Simulation summary

PbZr$_{0.75}$Sn$_{0.25}$O$_{3}$/La$_{0.5}$Bi$_{0.5}$ScO$_{3}$ heterostructure grown on BaSnO$_{3}$(001) | a dielectric-dependent hybrid with spin–orbit coupling | barrier height for holes going from PbZr$_{0.75}$Sn$_{0.25}$O$_{3}$ to La$_{0.5}$Bi$_{0.5}$ScO$_{3}$ 0.014 eV | calculated band gap E$_{g}$ of PbZr$_{0.75}$Sn$_{0.25}$O$_{3}$ 3.494 eV | calculated band gap E$_{g}$ of La$_{0.5}$Bi$_{0.5}$ScO$_{3}$ 3.858 eV
amorphous Sb$_{49}$Se$_{51}$ (at.%) | r²SCAN with HSE06's shift (remark: a learned potential made the glass) | n(1550 nm) 3.846
monoclinic NbRh$_{2}$Pt$_{6}$ [C2/m] | r²SCAN | V$_{zz}$(Nb) 0.58 ×10²¹ V/m² | Nb-site field-gradient asymmetry parameter 0.89 | size of the Nb NMR quadrupolar coupling C$_{Q}$ 4.45 MHz | highest-frequency Nb NQR line 0.692 MHz | V$_{zz}$(Rh) 1.78 ×10²¹ V/m²
monoclinic CuCdAlTe$_{3}$ [Cm] | HSE06 | κ$_{ph}$ at 300 K along the most thermally conductive direction, from the BTE at the HSE06 level 5.81 W m⁻¹ K⁻¹
V2MnRu [P4/mmm], (001) surface, ending in half a plane of Ru over V | r²SCAN | Ru magnetic moment (topmost sites, within atomic spheres) 0.59 Bohr magnetons | V magnetic moment (topmost sites, within atomic spheres) 1.49 Bohr magnetons | Mn magnetic moment (topmost sites, within atomic spheres) 2.78 Bohr magnetons
rhombohedral Cd$_{2}$InSbO$_{6}$ [R3] | PBEsol | formation energy per atom -1.4 eV atom⁻¹
trigonal CsTlMoBr$_{6}$ [P$\bar{3}$1c] | r²SCAN+U+rVV10 | Tl magnetic moment -0.23 Bohr magnetons | Mo magnetic moment 2.23 Bohr magnetons | Br magnetic moment -0.08 Bohr magnetons
orthorhombic Sc$_{18}$C$_{2}$O$_{6}$N$_{9}$H [Pmmm] | r²SCAN | calculated density 4.27 g/cc | ΔE vs. competing phases 35 meV per atom | cohesive energy 6.51 eV atom⁻¹ | electronic DOS g(E$_{F}$) 0.25 per eV per atom
Ti$_{3}$InC$_{2}$ MAX phase | r²SCAN | formation energy per atom -0.9 eV atom⁻¹
LiBeSb [P63mc], (11-20) surface, ending in LiBeSb over LiBeSb, from the bulk band edges | r²SCAN | conduction band minimum below the vacuum level 2.7 eV
α-quartz-type GaAsO4 [P3121] | r²SCAN | axial thermal expansivity (1/a)(da/dT) at 300 K 13.2 ×10⁻⁶ K⁻¹ | linear thermal expansion coefficient α$_{b}$ at 300 K 13.2 ×10⁻⁶ K⁻¹ | axial thermal expansivity α$_{c}$ at 300 K 0.7 ×10⁻⁶ K⁻¹
tetragonal YTiCo$_{2}$ [P4/mmm] | r²SCAN | elastic constant C$_{11}$ 196 GPa | elastic constant C$_{12}$ 38.4 GPa | elastic constant C$_{13}$ 69.1 GPa | elastic constant C$_{33}$ 226 GPa | elastic constant C$_{44}$ 51.4 GPa | elastic constant C$_{66}$ 60.1 GPa
K2AgZnBr5 [Cmc21] | r²SCAN+rVV10 | mean Bader basin volume V$_{Bader}$ of K 20.9 Å3 | mean Bader basin volume V$_{Bader}$ of Ag 21.3 Å3 | mean Bader basin volume V$_{Bader}$ of Zn 13.5 Å3 | mean Bader basin volume V$_{Bader}$ of Br 36.9 Å3
orthorhombic Ba$_{4}$Mn$_{3}$O$_{7}$(BO$_{3}$) [Amm2] | r²SCAN+U | square root of the per-axis mean-square displacement (MSD) of Ba at 298 K 0.075 Å | square root of the per-axis mean-square displacement (MSD) of Mn at 298 K 0.062 Å | square root of the per-axis mean-square displacement (MSD) of B at 298 K 0.104 Å | square root of the per-axis mean-square displacement (MSD) of O at 298 K 0.111 Å
pyrope (Mg$_{3}$Al$_{2}$Si$_{3}$O$_{12}$) | PBE0 | mean atomic volume 9 Å3/atom [measured: volume = 9.39 Å³/atom (diffraction)]
tetragonal La$_{2}$Cu$_{2}$O$_{2}$TeSe [P4mm] | r²SCAN with spin–orbit coupling | Seebeck coefficient S (undoped, DOS scattering, 900 K) -281 uV/K
AlB2 [P6/mmm] | r²SCAN | 3p-projected local density of states at the Fermi level per eV per aluminum atom 0.067 | 2p-projected local density of states at the Fermi level per eV per boron atom 0.074
orthorhombic PNO [I2$_{1}$2$_{1}$2$_{1}$], (010) in-plane biaxial strain of +1% | r²SCAN | strain energy 1.075 meV per atom | average of the two in-plane principal stresses (tension taken as positive) 1.986 GPa
triclinic MnNi$_{4}$Zn$_{7}$ [P$\bar{1}$] | r²SCAN | V$_{zz}$(Mn) -4.01 ×10²¹ V/m² | Mn-site field-gradient asymmetry parameter 0.35 | size of the Mn NMR quadrupolar coupling C$_{Q}$ 32.0 MHz | highest-frequency Mn NQR line 9.37 MHz
ZrSe$_{2}$/PtTe$_{2}$ heterobilayer | r²SCAN+rVV10 with HSE06 band edges (remark: unreliable, as it has next to no gap; this method failed a lab check: barrier for holes) | barrier height for holes going from PtTe$_{2}$ to ZrSe$_{2}$ 1.17 eV
orthorhombic YMgInGa [Pmmm] | r²SCAN | V$_{zz}$(In) -12.1 ×10²¹ V/m² | In-site field-gradient asymmetry parameter 0.93 | size of the In NMR quadrupolar coupling C$_{Q}$ 226 MHz | highest-frequency In NQR line 34.9 MHz | V$_{zz}$(Ga) 7.74 ×10²¹ V/m² | Ga-site field-gradient asymmetry parameter 0.78
triclinic NSe$_{2}$ [P1] | r²SCAN+rVV10 | energy separation between the two highest valence bands 1.31 eV
rhombohedral TiW$_{4}$ [R$\bar{3}$m] | PBEsol+DMFT | largest long-lived d-shell local moment in the paramagnetic state 0.086 Bohr magnetons | largest instantaneous d-shell magnetic moment 1.581 Bohr magnetons | mass enhancement m*/m 1.031
tetragonal MnRh$_{2}$Sn [I4/mmm] | MS0 | formation energy per atom -0.6 eV atom⁻¹
PdAs$_{2}$ (100)/Hf$_{2}$S (0001) | r²SCAN+rVV10 | W$_{sep}$ 3.45 J/m2 | closest atomic contact across the interface 2.52 Å | CPD 0.61 eV
HfTiCu2Si4 [P4mm] | r²SCAN | elastic constant C$_{11}$ 248 GPa | elastic constant C$_{12}$ 110 GPa | elastic constant C$_{13}$ 92.4 GPa | elastic constant C$_{33}$ 199 GPa | elastic constant C$_{44}$ 120 GPa | elastic constant C$_{66}$ 122 GPa
tetragonal ordered Sn$_{0.8}$Ge$_{0.2}$Te [I4], p-type transport | HSE06 with spin–orbit coupling | thermoelectric power (TEP) at 600 K with doping of 1e+18 per cubic centimetre 296 uV/K | thermoelectric power (TEP) at 600 K with doping of 1e+19 per cubic centimetre 319 uV/K | thermoelectric power (TEP) at 600 K with doping of 1e+20 per cubic centimetre 170 uV/K | thermoelectric power (TEP) at 600 K with doping of 1e+21 per cubic centimetre 60 uV/K
orthorhombic KLiPaS$_{3}$ [Cmcm] | r²SCAN | m$_{e}$* 7.80 m0
hexagonal Y$_{3}$PtGa$_{3}$Si$_{2}$ [P$\bar{6}$2m] | r²SCAN | average partial charge on yttrium by Bader partitioning 1.60 e | average partial charge on platinum by Bader partitioning -1.68 e | average partial charge on gallium by Bader partitioning -0.03 e | average partial charge on silicon by Bader partitioning -1.51 e
PuSi3 [Pm-3m] | r²SCAN (remark: not the ground state) | magnetic moment 1.2 μB/atom
tetragonal NaAgAl$_{2}$Se$_{4}$ [I$\bar{4}$] | r²SCAN+rVV10 | shear modulus μ 13 GPa | Young's modulus of elasticity 35 GPa
tetragonal CaOs$_{2}$P$_{2}$ [I4/mmm] | r²SCAN | mean atomic volume 16 Å3/atom